| formula | symmetry | system | experiment | theory | volume per atom [Å³/atom] |
|---|---|---|---|---|---|
| NiAs-type cobalt monoantimonide | - | - | volume 17.03 Å³/atom (diffraction) | PBEsol | 16 |
| Rb3NaBr4 | Pm-3m | - | - | LDA | 35 |
| Ge2ON2 | Cmc2_1 | - | volume 13.68 Å³/atom (diffraction) | r2SCANh | 14 |
| CaThIr2P2 | P-3m1 | - | - | r2SCAN | 20 |
| Zr2Fe3Al | R-3m | - | - | r2SCAN | 15 |
| Y2SiS | R-3m | - | - | r2SCAN+rVV10 | 23 |
| θ-tantalum nitride | - | P = 6 GPa | TaN (P-6m2) at ambient pressure: volume 10.78 Å³/atom (diffraction) | PBE | 11 |
| cubic rhenium trioxide | Pm-3m | -2.25% strain applied along the [110] axis | unstrained ReO3 (Pm-3m): volume 13.02 Å³/atom (diffraction) | RPBE | 14 |
| ZrGe2O6 | C2 | - | - | r2SCAN | 16 |
| rocksalt magnesium selenide | - | - | - | revPBE | 21 |
| KBaInBr4 | Pnma | - | - | r2SCAN+rVV10 | 36 |
| Pd3Ni3Mn2N2 | P4mm | -0.8% strain applied along the [001] axis | - | SevenNet-l3i5 (machine-learned potential) | 13 |
| NiAsS | P213 | - | volume 15.28 Å³/atom (diffraction) | LDA | 14 |
| hcp ruthenium | - | - | volume 13.55 Å³/atom (diffraction) | PBEsol | 13 |
| Li2AgPb | F-43m | - | volume 18.61 Å³/atom (diffraction) | WC | 18 |
| rocksalt tin antimonide | - | - | volume 28.79 Å³/atom (diffraction) | PBE | 30 |
| KNb3O4N2 | Amm2 | - | - | r2SCAN+rVV10 | 16 |
| CsBiCl6 | F-43m | - | - | HSEsol | 36 |
| La6OsBi2 | P-62m | - | - | r2SCAN+rVV10 | 32 |
| beta-silicon nitride | - | initialized in the P63 phase | volume 10.39 Å³/atom (150 K, diffraction) | non-SCC DFTB (tight binding) | 10 |
| TlHfF5 | Cmcm | - | - | r2SCAN | 14 |
| AlScIn2N4 | R-3m | - | - | PBEsol | 11 |
| cubic potassium hexafluorosilicate | Fm-3m | - | volume 14.99 Å³/atom (diffraction) | SevenNet-0 (machine-learned potential) | 16 |
| tantalum diarsenide | C2/m | - | - | PET-OMat-S (machine-learned potential) | 18 |